crystal; symmetry; system; method; remark; result; experimental value
monoclinic Se2 Te1; C2; -; optPBE-vdW; doubtful: it relaxed to a cell whose proportions differ from the given one's by over 8%; volume per atom 30.0 A^3/atom; -
tetragonal Co4 Ga3 Zn1; P4/mmm; -; r2SCAN; -; incompressibility 156 GPa; -
Mg3CuZn2; P4/mmm; -; vdW-DF3-opt2; doubtful: it includes the strain energy of another functional's geometry; ΔHf -0.09 eV per atom; -
orthorhombic Mo1 Nb1 Pt4; Pmmm; -; r2SCAN; -; "closest Pt–Pt contact distance 2.71 Å; nearest-neighbour bond length d(Mo–Pt) 2.78 Å; closest Nb–Nb contact distance 2.78 Å"; -
cubic Al6 Cd4 O12 Te1; I-43m; -; r2SCAN; -; "slope of Eg(T) at 300 K from lattice expansion alone -0.02 meV/K; ΔEg from zero-point lattice expansion -33 meV; ΔEg(300 K) from thermal expansion (incl. zero-point) -31 meV"; -
cubic Al1 O6 Pb2 Ta1; Fm-3m; at 4.5 GPa; SevenNet-0 (machine-learned potential); without LO-TO splitting; highest optical phonon frequency at Γ 844 cm⁻¹; -
calcium magnesium orthosilicate olivine; -; -; BEEF-vdW; -; calculated VBM–CBM gap 4.82 eV; -
rhombohedral Cl12 Fr4 Mn1 Sb2; R-3m; -; HSE06; -; calculated VBM–CBM gap 3.37 eV; -
trigonal Mo2 Se8 Zr1; P-3m1; -; rVV10; doubtful: the gap is so narrow that the bands may be inverted; hole eff. mass (directional harmonic avg.) 0.462 m_0; -
rhombohedral Hf1 S3 Se3 Zr2; R3; freestanding sheet, 3 layers; PET-OMAD-S+D3(BJ) (machine-learned potential); -; cleavage energy 0.75 J/m²; -
Ca2Li3Ga; Cm; -; optB88-vdW; -; density of states within about 0.2 eV of the Fermi energy 0.596 states/eV per atom; -
Ca5Zn2N; Pnma; -; r2SCAN; -; "nearest-neighbour bond length d(Ca–N) 2.36 Å; nearest-neighbour bond length d(Ca–Zn) 2.97 Å"; -
trigonal As1 Cl6 Co1 Tl1; P312; -; r²SCAN+U+rVV10; -; CBM effective mass 16.00 m_0; -
orthorhombic Cs1 F5 Ni1 Pd1; Imma; -; r²SCAN+U; -; "electron density-of-states effective mass 5.1 m_0; effective conduction band density of states (300 K) 2.8e+20 per cm³; energy offset of the next same-spin conduction band 0.16 eV; hole effective mass mh* 1.4 m_0; mh* (DOS) 3.6 m_0; 300 K effective density of valence-band states NV 1.7e+20 per cm³"; -
monoclinic Cr1 Pu2 Se6 Tl3; C2/m; -; r²SCAN+rVV10; -; ΔHf -1.12 eV per atom; -
tetragonal Co1 Mn2 Ti3; P4/mmm; -; r2SCAN; -; "Ti 3d orbital occupancy per atom 3.0; titanium 3d band centre (filled states only, Fermi level at zero) -1.95 eV; Mn 3d orbital occupancy per atom 6.0; manganese 3d band centre (filled states only, Fermi level at zero) -1.70 eV; Co 3d orbital occupancy per atom 7.9; cobalt 3d band centre (filled states only, Fermi level at zero) -2.31 eV"; -
triclinic Cu1 F6 Pb1; P-1; -; r2SCAN; -; "elastic constant C24 -11.4 GPa; elastic constant C25 -2.3 GPa; elastic constant C26 -4.7 GPa; elastic constant C34 10.3 GPa; elastic constant C35 -4.8 GPa; elastic constant C36 -5.2 GPa"; -
cubic Ag1 Mo3; Pm-3n; -; PBEsol; -; volume per atom 15.5 A^3/atom; -
rhombohedral Hf1 P2 Se6; R3; -; r²SCAN+rVV10 and r²SCAN; -; "conduction-band Fröhlich electron–phonon coupling constant 0.884; conduction-band polaron binding energy 24 meV; mean LO phonon frequency ωLO 27 meV"; -
orthorhombic Pd2 Sn1 Y2; Immm; -; r2SCAN; -; "mean Bader basin volume V_Bader of Y 16.2 Å3; mean Bader basin volume V_Bader of Pd 24.5 Å3; mean Bader basin volume V_Bader of Sn 28.6 Å3"; -
rhombohedral Al3 As7 B2 In2; R3m; -2% biaxial strain in the (0001) plane; PET-OMat-S (machine-learned potential); -; "energy relative to the unstrained structure 7.040 meV per atom; mean in-plane normal stress in the tension-positive convention -2.570 GPa"; -
ilmenite-type zinc tin trioxide; -; -; HSE06; -; "calculated minimum direct energy gap 3.50 eV; mass per unit volume 6.75 g/cm^3; energy above the convex hull of competing phases 60 meV per atom"; optical gap 3.7 eV (at an unstated temperature, by optical absorption)
CrCoNiRh; Pmmm; -; r²SCAN + SOC; -; "orbital moment per Co atom (M ∥ a) 0.081 μB; orbital moment per Ni atom (M ∥ a) 0.032 μB; cobalt orbital moment m_orb for S ∥ c 0.075 μB"; -
monoclinic Cu1 Pt3 Sn1; C2/c; -; r2SCAN; -; "ε2 at 3 eV excluding the intraband (Drude) term 11; ε2 at 5 eV excluding the intraband (Drude) term 7.0"; -
spinel mercury thiochromite; -; -; r2SCAN; -; average chromium spin moment with its induced spin polarisation included 3 μB; -
orthorhombic B6 Mg3 Rh8; Fmmm; -; r2SCAN; -; calculated VBM–CBM gap 0.00 eV; -
Ba7Pd4Pt; Cm; -; r2SCAN; -; N(EF) with SOC 0.51 per eV per atom; -
orthorhombic Ga1 O5 Sc1 Sr2; Ima2; vacancy on the scandium sublattice; r²SCAN with HSE06 band edges; -; "zero-phonon line for electron capture in charge state -2 2.76 eV; relaxation energy for electron capture in charge state -2 1.22 eV; average phonon energy for electron capture in charge state -2 58 meV; lower-bound Huang-Rhys factor for capture of an electron by the defect with charge -2 20.9; classical ΔEb for nonradiative electron capture at charge -2 0.49 eV; vertical emission energy for radiative electron capture by the -2 state 1.54 eV"; -
(11-20)-oriented rhombohedral Fe1 La2 O6 Pd1 surface; R-3; 11.3 Å film; r²SCAN+rVV10; not the ground state; magnetic moment 0.40 μ_B/atom; -
Zr54Ni46 amorphous alloy (at.%); -; -; r2SCAN; a learned potential made the glass; "mass density ρm 7.424 g/cm^3; mean coordination number ⟨r⟩ 12.197; average bond length d_avg 2.903 Å; per-atom formation energy -0.285 eV per atom"; -
baddeleyite (zirconium(IV) oxide); -; vacancy–tantalum complex (V_{Zr}–Ta_{Zr}); HSE06; "the host may rearrange around Ta_Zr–v_Zr(+1); the host may rearrange around v_Zr(0); v_Zr can rearrange into a lower defect"; association energy (positive means attraction) for Ta_{Zr}^{+} + V_{Zr}^{0} → (Ta_{Zr}–V_{Zr})^{+} 0.22 eV; -
tetragonal P1 Si1 W2; P4mm; -; PBEsol; -; elastic Debye temperature θD 505.5 K; -